Simulation summary

Crystal	Space group	System	Method	Remark	Result	observed
monoclinic YPbRbO₃	P2₁/m	-	r2SCAN+rVV10	-	electron effective mass m* 1.30 m₀	-
tetragonal AuCo₂Y₃	P4/mmm	-	r2SCAN	-	ΔE_f -0.38 eV atom⁻¹	-
tetragonal Pd₇Ge₂Te	I4/mmm	-	r2SCAN	-	imaginary part of the interband dielectric function at 3 eV 11; imaginary part of the interband dielectric function at 5 eV 6.6	-
trigonal Zn₃ScY₂	P-3m1	-	r2SCAN	-	optical dielectric constant (real part, 633 nm) 4.1; imaginary part of the dielectric function at 633 nm 17	-
cubic Al₃Li₄Ge₃O₁₂Br	P-43n	at 300 K	r2SCAN	-	force from third-order IFCs as % of that from second-order IFCs at classical thermal displacements 16; four-phonon share of heat-carrying phonon scattering in per cent 7; percentage of κ_lat carried by phonon coherences 8	-
chalcopyrite ZnSiSb₂	-	free carriers (electrons)	r2SCAN+SOC	The undoped crystal's own electrons and holes change the coefficient by 10 μV/K or more up to 10¹⁹ per cm³ at 900 K, and the second set's often at heavier doping and lower temperature too. Those values hang on the gap, and on giving electrons and holes the same relaxation time. r2SCAN usually makes a gap too narrow. HSE06 gives these bands a gap of 1.02 eV	absolute Seebeck coefficient S(T = 900 K) at doping level N = 1e+18 cm⁻³ -315 μV K⁻¹; absolute Seebeck coefficient S(T = 900 K) at doping level N = 1e+19 cm⁻³ -471 μV K⁻¹; absolute Seebeck coefficient S(T = 900 K) at doping level N = 1e+20 cm⁻³ -290 μV K⁻¹; absolute Seebeck coefficient S(T = 900 K) at doping level N = 1e+21 cm⁻³ -125 μV K⁻¹	-
hexagonal ZnCoLa	P-6m2	on the lattice of LaIrZn	r2SCAN	doubtful: the cells may be in different spin or electronic states, so their differences needn't come from the stated change; without LO-TO splitting	highest Γ-point phonon frequency 175 cm⁻¹	-
monoclinic PtY₂Ge	P2₁/m	-	r2SCAN	-	avg. Bader charge (Y) 1.73 e; avg. Bader charge (Pt) -1.98 e; avg. Bader charge (Ge) -1.48 e	-
La2RuPt3As4	P-4m2	-	r2SCAN	-	resistivity–mean free path product along the worst axis 48.4 ×10⁻¹⁶ Ω m²	-
orthorhombic CuYO₃	Pbcm	at 300 K	r2SCAN	-	lattice contribution to the thermal conductivity along a within one grain of size 100 nm 4.5 W/(m K); lattice thermal conductivity κ_L of an individual 100 nm crystallite along the b axis 4.9 W/(m K); c-axis lattice thermal conductivity of a single 100 nm grain 8.6 W/(m K)	-
tetragonal NbTaGeSi₃	P4mm	-	PBEsol+DMFT	-	calculated E_g 0.00 eV	-
tetragonal Bi₄AgF₁₃	I-4	-	r2SCAN	-	highest electromechanical coupling k² in the thickness-shear mode 6.7 %; maximum effective transverse piezoelectric stress constant of a clamped thin film 0.93 C/m2; max. energy harvesting FoM 2.9 GPa	-
monolayer WS2 on TiN(100)	-	-	r2SCAN+rVV10 with HSE06 band edges	this method failed a lab check: a barrier's change between two contacts, against spectra	n-type Schottky barrier height 0.137 eV; p-type Schottky barrier height 1.929 eV	-
cubic FeCo(110)/rhombohedral IrF₃(10-14)	-	-	r2SCAN+rVV10 with HSE06 band edges	this method failed a lab check: a barrier's change between two metals on one substrate	n-type Schottky barrier height 2.43 eV; p-type Schottky barrier height 0.80 eV	-
V2O(PO4)	I41/amd	-	HSE06	-	maximum absolute local magnetic moment on V (atomic-sphere integration) 1.92 μB	V2O(PO4) (C2/c): ordered moment = 1.2 μB (single crystal, for V, 4 K, single-crystal neutron diffraction)
trigonal Rh₃LiSi₂	P-3m1	-	r2SCAN	-	cell volume per atom 12.2 Å³ per atom	-